| Compound | Symmetry | Case | Theory | Remark | Result | measured |
|---|---|---|---|---|---|---|
| FeMn₃Rh₁₂ | P4/mmm | - | DFT-r2SCAN | - | enthalpy of formation -0.19 eV per atom | - |
| CoTi gate on amorphous ZrO₂ | - | - | DFT-r2SCAN | a learned potential made the glass; this method failed a lab check: effective work function on HfO₂ | effective work function of the metal on the dielectric 3.86 eV | - |
| ordered Mg₀.₅Zn₀.₅Sc₂Se₄ | F4̄3m | -0.5% equibiaxial strain in (001) | DFT-PBEsol | - | strain-induced change in total energy 0.290 meV/atom; mean in-plane stress σ_∥ (positive = tensile) -0.336 GPa | - |
| Cu2ScAlO4 | R-3m | 2 + 2 superlattice | DFT-PBEsol | - | enthalpy of formation -2.23 eV per atom | - |
| BeCl₄KLi | P2₁/m | - | r2SCAN + spin-orbit coupling | - | valence-band spin-splitting energy 0.00 meV; linear spin-splitting coefficient for holes 0.00 eV Å; SOC-induced conduction-band spin splitting 0.00 meV; linear spin-splitting coefficient of the conduction band 0.00 eV Å | - |
| Ge₃La₂Pt₄Ti | P4̄m2 | - | DFT-r2SCAN | metallic, and in good metals electrons carry most of the heat | K/G 3.87; speed of longitudinal sound waves 4.01 km/s; transverse elastic wave velocity v_t 1.76 km/s; v_m 1.99 km/s; characteristic Debye temperature Θ 219 K; lower limit of lattice thermal conductivity 0.58 W/(m K) | - |
| CeF₆Hg | Fm3̄m | - | DFT-HSE06 | - | calculated minimum vertical gap between the valence and conduction bands 4.20 eV; calculated band-gap energy (incl. SOC) 3.93 eV; calculated lowest direct bandgap including spin-orbit interaction 3.93 eV | - |
| CaFeLa₂Mg | P4/mmm | - | DFT-r2SCAN | - | electric field gradient (EFG) V_zz at calcium nuclei -0.73 ×10²¹ V/m²; η_Q(Ca) 0.00; Ca quadrupolar coupling constant C_Q (absolute value) 0.723 MHz; highest Ca NQR frequency 0.155 MHz; electric field gradient (EFG) V_zz at lanthanum nuclei 7.09 ×10²¹ V/m²; η_Q(La) 0.72 | - |
| Li8Mn2Fe2O11 | P1 | - | r2SCAN+U | - | volume 9.1 A^3/atom | - |
| F₈NaSr₂Y | I4̄m2 | - | DFT-r2SCAN | - | E_hull 21 meV/atom; cohesive energy E_c 5.42 eV per atom; ρ_calc 4.12 g/cc | - |
| Ag₅Zn₆ | Immm | - | DFT-r2SCAN | - | imaginary part of the interband dielectric function at 0.5 eV 114; imaginary part of the interband dielectric function at 0.75 eV 50; imaginary part of the interband dielectric function at 1 eV 34; imaginary part of the interband dielectric function at 1.25 eV 27; imaginary part of the interband dielectric function at 1.5 eV 17; imaginary part of the interband dielectric function at 2 eV 10 | - |
| Cr₂La₂O₉RaTi | Cmmm | - | r2SCAN+U | - | enthalpy of formation -3.20 eV per atom | - |
| CNb₂Se₂ | R3̄m | -1% equibiaxial strain in (0001) | rev-vdW-DF2 | - | calculated band gap 0.00 eV | - |
| ordered Mg₀.₈Cd₀.₂S | I4̄m2 | at T = 600 K | DFT-r2SCAN | - | lattice contribution to the thermal conductivity 5.4 W/(m K); lattice thermal conductivity κ_l in the absence of isotopic disorder 5.5 W/(m K); lattice thermal conductivity κ_L for 100 nm grains 3.8 W/(m K); lattice thermal diffusivity 3.1 mm²/s; volumetric specific heat at constant volume 1.73 MJ/(m³ K); heat-capacity-weighted anharmonic linewidth (% of frequency) 2.5 | - |
| ordered MgTe₀.₅S₀.₅ | R3m | - | r2SCAN+rVV10 | - | G-modulus 16.3 GPa; Young's modulus E 43.8 GPa; Poisson ratio (ν) 0.34; ρ_calc 3.14 g/cc; B 46.5 GPa; universal elastic anisotropy index 1.3 | - |
| Li2CuCo2O6 | C2/m | - | DFT-HSE06 | - | maximum absolute local magnetic moment on Cu (atomic-sphere integration) 0.52 μB; maximum absolute local magnetic moment on O (atomic-sphere integration) 0.14 μB | - |
| TlPdCl3 | Pm-3m | - | DFT-r2SCAN | - | Pd spin moment magnitude (with SOC) 0.74 μB | - |
| MgGeAs₂(100) grown on Ge(100), coincidence cell 2 | - | - | DFT-HSE06 | this method missed its lab check | hole barrier from MgGeAs₂ into Ge -0.36 eV; electron barrier from Ge into MgGeAs₂ 0.46 eV | - |
| TiO | P-62m | +0.75% biaxial strain in the (0001) plane | DFT-r2SCAN | - | unit-cell parameter a 5.015 Å; c-axis length 2.854 Å; ρ_calc 5.117 g/cc; average nearest-neighbor distance 2.016 Å; shortest Ti nearest-neighbour distance 1.973 Å; longest Ti–neighbour distance in the first coordination sphere 2.102 Å | TiO (NaCl type, Fm-3m): density = 4.93 g/cm³ (vacancies on both sublattices); unstrained TiO (P-62m): a = 4.994, c = 2.877 Å (single crystal, X-ray diffraction) |
| AgNaSe | Cmme | - | DFT-PBEsol | - | frequency of the lowest Γ-point optical mode (negative values denote imaginary frequencies) 38.95 cm-1; relative permittivity ε_r (electronic contribution, averaged over directions) 4.961; zero-frequency electronic refractive index (directional average) 2.227 | - |
| Co₂La₃ | R3̄c | - | DFT-r2SCAN | - | lightness (L*) 82; CIELAB a* -2; b* 0.00; chroma in the CIE L*a*b* colour space 2 | - |
| GeO₈S₂ | C2/c | - | r2SCAN+rVV10 shifted to the HSE06 gap | - | refractive index extrapolated to infinite wavelength 1.63; electronic dielectric constant 2.66; real refractive index (589 nm) 1.64; birefringence in the long-wavelength limit 0.067; optical birefringence at 589 nm 0.071; V-number 69 | - |
| LaO₃Tm | Pnma | lanthanum self-interstitial | DD-RSH-CAM | further charges may be stable; 4f levels left out | (-/3-) transition level above the valence band 6.61 eV; (-/3-) transition level below the conduction band 1.14 eV | - |
| AlTeS2 | R-3m | - | DFT-r2SCAN | - | mean net atomic charge of Al from Bader analysis 2.36 e; mean net atomic charge of Te from Bader analysis 0.36 e; mean net atomic charge of S from Bader analysis -1.36 e | - |
| NiSiTa | P2₁/m | - | DFT-r2SCAN | - | lightness (L*) 76; CIELAB a* 1; b* 1; chroma in the CIE L*a*b* colour space 1 | - |
| In₃LaS₆ | P2₁/m | - | DFT-r2SCAN | without LO-TO splitting | top zone-centre optical mode 333 cm-1 | - |
| ordered TbTe₀.₂₅S₀.₇₅ | P6₃/mmc | (101̄2) slab | r2SCAN+rVV10 | - | workfunction 3.19 eV | - |
| H₆IrY | R3̄m | - | revTPSS | - | enthalpy of formation -0.38 eV per atom | - |
| AlBa₂PSi | P2₁/m | - | r2SCAN+rVV10 | - | electric field gradient (EFG) V_zz at phosphorus nuclei -3.52 ×10²¹ V/m²; η_Q(P) 0.30 | - |
| GaRu₂Y₂ | Immm | - | DFT-r2SCAN | - | incompressibility 116 GPa | - |
| BeLaN₃Ti | P2₁/m | - | DFT-r2SCAN | - | volume 11.7 A^3/atom | - |
| Mg2Cd3TeS4 | I-4m2 | (1110) surface, ending in CdS over Mg | r2SCAN+rVV10 | - | direction-averaged surface stress (tensile positive) 0.2 N/m | - |